First-principles data

Within PET-OMAD-S (machine-learned potential), Bi2O2S (P-3m1) is found to have a standard entropy at 298.15 K of 164.50 J/(mol K). Pd2AgH2 (I4/mmm) (element: H) was studied in PET-OMAD, harmonic (on a structure that the potential relaxed and DFT didn't), where its upper-to-lower edge frequency ratio of the lowest phonon band gap (machine-learning potential, 1 if no gap) equals 1.77, its vibrational zero-point energy calculated with a machine learning force field equals 51.9 meV/atom, its MLIP vibrational entropy S_vib at 298 K equals 134.5 J/(mol K), its lattice specific heat Cv at 298 K (harmonic phonons, ML potential) equals 103.5 J/(mol K), its centroid of the H partial VDOS from a machine-learned force field (MLFF) equals 503 cm⁻¹ and its √⟨u²⟩ per Cartesian direction for H at T = 298 K (machine-learned force field) equals 0.213 angstrom. KLuP2S6 (P312) was studied in r²SCAN, harmonic, at constant volume, where its CV(298 K) from r2SCAN harmonic phonons equals 215 J/(mol K). Sc3P2 (Pnma) was studied in PBEsol, quasi-harmonic to first order, at constant pressure, with the electrons' part, if any, where its isobaric heat capacity Cp at 300 K (PBEsol) equals 115.5 J/(mol K). Within a learned potential, harmonic, at constant volume, on a structure that the potential relaxed and DFT didn't, RbLa2CuTeSe2S (Cmcm) (element: Cu) is found to have a lattice specific heat Cv at 298 K (harmonic phonons, ML potential) of 192.8 J/(mol K). Within r²SCAN, harmonic, at constant volume, K2Pb2S3 (I213) is found to have a CV(298 K) from r2SCAN harmonic phonons of 168.0 J/(mol K). Mg2InSbN4 (Pmn21) was studied in a learned potential, harmonic, at constant volume, on a structure that the potential relaxed and DFT didn't, where its lattice specific heat Cv at 298 K (harmonic phonons, ML potential) equals 144.0 J/(mol K). Within PBEsol, harmonic, at constant volume, NaCl-type thorium monosulphide (ThS) (element: Th) is found to have a vibrational heat capacity at 298 K from PBEsol harmonic phonon calculations of 45.6 J/(mol K). As measured, it has a heat capacity of 48.3 J/(mol K) (298 K, adiabatic calorimetry). Within a learned potential, harmonic, on a structure that the potential relaxed and DFT didn't, BaReO3Cl3 (P31c) is found to have an upper-to-lower edge frequency ratio of the lowest phonon band gap (machine-learning potential, 1 if no gap) of 1.27, a vibrational zero-point energy calculated with a machine learning force field of 51.9 meV/atom and a MLIP vibrational entropy S_vib at 298 K of 243.2 J/(mol K). LaGa2 (P6/mmm) was studied in DFT-PBEsol, where its min. optical phonon freq. at Γ (imag. as negative) equals 61.69 cm⁻¹, its average linear thermal expansion coefficient at 300 K equals 11.88 10⁻⁶/K, its linear thermal expansion coefficient perpendicular to the c axis at 300 K equals 12.71 10⁻⁶/K, its linear thermal expansivity along c at 300 K equals 10.24 10⁻⁶/K, its Grüneisen γ(300 K) equals 1.466 and its heat capacity Cp at 300 K equals 74.43 J/(mol K). zinc blende gallium mononitride (GaN) was studied in DFT-PBEsol, where its average linear thermal expansion coefficient at 300 K equals 3.884 10⁻⁶/K, its Grüneisen γ(300 K) equals 0.846, its heat capacity Cp at 300 K equals 35.60 J/(mol K) and its standard entropy at 298.15 K equals 32.80 J/(mol K). In the lab, GaN (P63mc) shows a heat capacity of 35.2 J/(mol K) and a standard entropy of 36.4 J/(mol K) (at 298 K, by low-temperature heat-capacity calorimetry). In the lab, GaN (hexagonal, P63mc) shows a linear thermal expansion coefficient of 5.59 10⁻⁶/K (used for in-plane mismatch). Within PET-OMAD, quasi-harmonic to first order, at constant pressure (on a structure that the potential relaxed and DFT didn't), AlRuReO6 (P42nm) is found to have a heat capacity at constant pressure at 300 K by a learned potential of 160.2 J/(mol K).